Reported measurements

## FeSe (NiAs type, P63/mmc, 4 atoms per cell)
Lab-measured results
cell volume: 66 Å³

## SmS (Fm-3m, 8 atoms per cell, diffraction)
Lab-measured results
cell volume: 185 Å³

## MgGeF6 (R-3, hexagonal axes, Z = 3, powder X-ray diffraction)
Lab-measured results
cell volume: 297 Å³

## CeRu4As12 (filled skutterudite, Im-3, Z = 2)
Lab-measured results
cell volume: 612 Å³

## Na4Fe2O5 (P21/c, 44 atoms per cell, diffraction)
Lab-measured results
cell volume: 599 Å³

## GdB4 (tetragonal, P4/mbm, Z = 4, powder, X-ray diffraction)
Lab-measured results
cell volume: 206 Å³

## Rb2SiF6 (Fm-3m, Z = 4, 293 K, powder X-ray diffraction)
Lab-measured results
cell volume: 602 Å³

## CoYC (P42/mmc, 6 atoms per cell)
Lab-measured results
cell volume: 91 Å³

## Nd2O3 (D5_2 type, P-3m1, 5 atoms per cell)
Lab-measured results
cell volume: 77 Å³

## EuNi2As2 (tetragonal ThCr2Si2 type, I4/mmm, 10 atoms per cell, single crystal, 2 K, single-crystal neutron diffraction)
Lab-measured results
cell volume: 169 Å³

## MnS (Fm-3m, 8 atoms per cell, diffraction)
Lab-measured results
cell volume: 142 Å³

## CuInSe2 (chalcopyrite, I-42d, 16 atoms per cell, 300 K, slightly In-rich, X-ray powder diffraction)
Lab-measured results
cell volume: 388 Å³